First-principles data

Ba2TiSe3S (Immm) / r2SCAN+rVV10 (remark: has imaginary modes; without LO-TO splitting) / highest phonon wavenumber at q = 0 (without LO–TO splitting): 275 cm^-1
trigonal Ta2Zr4C3 (P3m1, trigonal) / SevenNet-0 (machine-learned potential) (remark: without LO-TO splitting) / highest phonon wavenumber at q = 0 (without LO–TO splitting): 559 cm^-1
ZnMoO4 (I41/a), at 8 GPa / DFT (PBEsol) (remark: without LO-TO splitting) / highest phonon wavenumber at q = 0 (without LO–TO splitting): 852 cm^-1; vs experimental value: ZnMoO4 (P2/c) at ambient pressure: highest zone-centre phonon 878 cm⁻¹ (powder, FT-Raman)
triclinic CsNbOBrCl3 (P1, triclinic), in the unit cell of CsVOBrCl3 / PET-OMAD-S (machine-learned potential) (remark: without LO-TO splitting) / highest phonon wavenumber at q = 0 (without LO–TO splitting): 929 cm^-1
hexagonal Rb2NaP (P63/mmc, hexagonal), +1.5% (0001) biaxial strain / HSE06 hybrid DFT (remark: without LO-TO splitting) / highest phonon wavenumber at q = 0 (without LO–TO splitting): 175 cm^-1
rhombohedral LiRhF6 (R-3, rhombohedral) / r2SCAN meta-GGA (remark: without LO-TO splitting) / highest phonon wavenumber at q = 0 (without LO–TO splitting): 647 cm^-1
Sc2CS (R3m), +2% biaxial strain in the (0001) plane, other dimensions held / r2SCAN meta-GGA (remark: without LO-TO splitting) / highest phonon wavenumber at q = 0 (without LO–TO splitting): 524 cm^-1
trigonal HfZr2S2Se4 (P3m1, trigonal), at a pressure of 3 GPa / r2SCAN+D3(BJ) (remark: without LO-TO splitting) / highest phonon wavenumber at q = 0 (without LO–TO splitting): 335 cm^-1
α-GeTe (R3m, rhombohedral), [0001]–[1-100] shear strain: +2.25% / HISS+SOC (remark: doubtful: the differences between the cells may be largely numerical noise or rounding; without LO-TO splitting) / highest phonon wavenumber at q = 0 (without LO–TO splitting): 172 cm^-1; vs experimental value: unstrained GeTe (R3m): highest zone-centre phonon 123 cm⁻¹ (Raman)
orthorhombic Gd3RuO7 (Cmc21, orthorhombic) / r2SCAN meta-GGA (remark: without LO-TO splitting) / highest phonon wavenumber at q = 0 (without LO–TO splitting): 785 cm^-1
orthorhombic SiTe (Cmc21, orthorhombic) / HSE06+D3(BJ) (remark: without LO-TO splitting) / highest phonon wavenumber at q = 0 (without LO–TO splitting): 547 cm^-1
trigonal Pb2SnSe2Te (P-3m1, trigonal), +4.5% (10-10) biaxial strain / rev-vdW-DF2 (remark: without LO-TO splitting) / highest phonon wavenumber at q = 0 (without LO–TO splitting): 128 cm^-1
tetragonal SmRh4B4 (P42/nmc, tetragonal) / r2SCAN meta-GGA (remark: without LO-TO splitting) / highest phonon wavenumber at q = 0 (without LO–TO splitting): 735 cm^-1
tetragonal Zr8Co2NiPd (P422, tetragonal) / DFT (PBEsol) (remark: without LO-TO splitting) / highest phonon wavenumber at q = 0 (without LO–TO splitting): 221 cm^-1
cubic YAgCuPb (F-43m, cubic) / DFT (PBEsol) (remark: without LO-TO splitting) / highest phonon wavenumber at q = 0 (without LO–TO splitting): 154 cm^-1
trigonal Ba3P2O2S6 (P-3m1, trigonal) / r2SCAN+rVV10 (remark: has imaginary modes; without LO-TO splitting) / highest phonon wavenumber at q = 0 (without LO–TO splitting): 1073 cm^-1
orthorhombic FePt5 (Cmmm, orthorhombic) / r2SCAN meta-GGA (remark: without LO-TO splitting) / highest phonon wavenumber at q = 0 (without LO–TO splitting): 200 cm^-1
B2 RuAl (Pm-3m) / r2SCAN meta-GGA (remark: without LO-TO splitting) / highest phonon wavenumber at q = 0 (without LO–TO splitting): 323 cm^-1
rhombohedral Y2SbTe (R-3m, rhombohedral) / HSE06 hybrid DFT (remark: without LO-TO splitting) / highest phonon wavenumber at q = 0 (without LO–TO splitting): 181 cm^-1
orthorhombic MnAu5 (Cmmm, orthorhombic) / PET-OMat-S (machine-learned potential) (remark: without LO-TO splitting) / highest phonon wavenumber at q = 0 (without LO–TO splitting): 158 cm^-1
rhombohedral NaAlS2 (R-3m, rhombohedral) / PBEsol+U (remark: without LO-TO splitting) / highest phonon wavenumber at q = 0 (without LO–TO splitting): 437 cm^-1
orthorhombic UTiNb2O10 (Fddd, orthorhombic) / r2SCAN meta-GGA (remark: without LO-TO splitting) / highest phonon wavenumber at q = 0 (without LO–TO splitting): 985 cm^-1
NaSiH (P21/m) / DFT (PBEsol) (remark: without LO-TO splitting) / highest phonon wavenumber at q = 0 (without LO–TO splitting): 1788 cm^-1
rhombohedral Mg2ScTaO6 (R3, rhombohedral), +0.75% (0001) biaxial strain / r2SCAN meta-GGA (remark: without LO-TO splitting) / highest phonon wavenumber at q = 0 (without LO–TO splitting): 783 cm^-1